When Li4MgRh2Ge (lithium magnesium rhodium germanide) (space group P-4m2) is calculated with r²SCAN, the atomic volume is 13.9 A^3/atom.
We ran HISS on BiPSc2 (space group P63/mmc) (0.5 GPa) and found that its atomic volume is 22.4 A^3/atom.
We ran r²SCAN+rVV10 on Ni3V2O8 (space group Cmce) and found that its atomic volume is 10.4 A^3/atom. In the lab, it shows a volume of 10.65 Å³/atom (diffraction).
When BaSrFe4O8 (barium strontium iron oxide) (space group P-31m) is calculated with r²SCANh, the atomic volume is 14.7 A^3/atom. As measured, it has a volume of 14.88 Å³/atom (diffraction).
We ran r²SCAN+U+rVV10 on KCdMnCl5 (space group C2/c) and found that its atomic volume is 27.3 A^3/atom.
When Y2Mo2O7 (space group Fd-3m) (-1% biaxial strain in the (001) plane) is calculated with r²SCAN, the atomic volume is 12.2 A^3/atom. In the lab, unstrained Y2Mo2O7 (Fd-3m) shows a volume of 12.17 Å³/atom (diffraction).
When Mg2AlB5 (magnesium aluminum boride) (space group R-3m) is calculated with r²SCAN, the atomic volume is 9.7 A^3/atom.
When the Rh-Pd-Sn compound Rh2PdSn4 (space group R-3m) is calculated with r²SCAN, the atomic volume is 20.4 A^3/atom.
When Cu3MoO3 (copper molybdenum oxide) (space group C2/m) (spin polarization neglected) is calculated with r²SCAN, the atomic volume is 12.9 A^3/atom.
We ran r²SCAN on BaCaMgF6 (barium calcium magnesium fluoride) (space group P-31c) and found that its atomic volume is 16.7 A^3/atom.
We ran PET-OMAD-S (machine-learned potential) on GaAlAsN (space group Pmc21) and found that its atomic volume is 15.9 A^3/atom.
When FN2Sr2 (space group C2/c) is calculated with vdW-DF3-opt2, the atomic volume is 17.7 A^3/atom.
When MgCoNi3O8 (magnesium cobalt nickel oxide) (space group R-3m) ((11-20)-plane biaxial strain: +1.5%) is calculated with r²SCAN, the atomic volume is 10.2 A^3/atom.
We ran r²SCAN on the Zr-Ga compound ZrGa2 (space group Cmmm) and found that its atomic volume is 17.7 A^3/atom. When it is measured, the volume is 17.69 Å³/atom (diffraction).
We ran r²SCAN on the Mg-Pt-Zn compound MgPt2Zn (space group P4/mmm) and found that its atomic volume is 14.8 A^3/atom.
When EuSrTi2O6 (europium strontium titanium oxide) (space group I-42m) (2 GPa) is calculated with PBEsol, the atomic volume is 11.6 A^3/atom.